alpha-tetrafluoromethane (C2/c) / optB86b-vdW / calculated band gap 9.40 eV
CuGeO5Sc2 (P3m1) / rev-vdW-DF2 / calculated band gap 0.00 eV
MoNiAg2Al6 (Amm2), at 3 GPa / HSE / calculated band gap 0.00 eV
BaBr5CsZn (C2/c) / HSE / calculated band gap 5.11 eV
ordered Mg0.5Zn0.5O (I41/amd) / HSE / calculated band gap 3.70 eV [experiment: Mg0.5Zn0.5O (alloy, P63mc): band gap = 4.5 eV (film)]
AlAs4B3(11-20) (R3m), 8.7 Å film / HSE / calculated band gap 0.99 eV
Cl2H2Pa (R-3m) / r2SCAN+rVV10 / calculated band gap 0.00 eV
FeSi3Y (I4mm) / r²SCAN / calculated band gap 0.00 eV
palladium difluoride (Pbca) / r²SCAN / calculated band gap 0.96 eV
Al23GdGeO48Si5 (P1) / HSE / calculated band gap 5.95 eV
wurtzite-derived zinc silicon nitride / BLYP / calculated band gap 3.11 eV
LiN5Ti4 (C2/m) / r²SCAN / calculated band gap 0.00 eV
Co3Fe (P4/mmm), on the lattice of FeRu3 / HISS / calculated band gap 0.00 eV
Be2PbS3 (P-3m1) / r²SCAN / calculated band gap 0.00 eV
chalcopyrite copper gallium disulfide / GW (G0W0@r2SCAN) / calculated band gap 1.67 eV [experiment: band gap = 2.38 eV (chalcopyrite, 298 K)]
Ni2Se3 (Cmcm) / B3PW91 / calculated band gap 1.68 eV
ordered Hf0.5Ti0.5F3 (R-3m) / GW (G0W0@r2SCAN) / calculated band gap 3.09 eV
LaNiAgSi2 (P4/nmm), (100) surface, 4.2 Å film / HSE / calculated band gap 0.00 eV
Nb3Mo4 (R-3m) / HSE / calculated band gap 0.00 eV
InLiSeTe (I212121) / r2SCAN+rVV10 / calculated band gap 1.99 eV
Pt2Sn2Y (I4/mmm) / r2SCAN+SOC / calculated band gap 0.00 eV
Pr2NiO4 (I4/mmm) / r2SCAN+U (remark: 4f levels left out) / calculated band gap 1.50 eV
PbSb2O6-type nickel(II) antimonate / HSE / calculated band gap 3.14 eV [experiment: NiSb2O6 (tetragonal trirutile, P42/mnm): band gap = 3.2 eV (powder, nanostructure, UV-vis absorption)]
AuO6Sb3 (P2/m) / MGGAC / calculated band gap 0.46 eV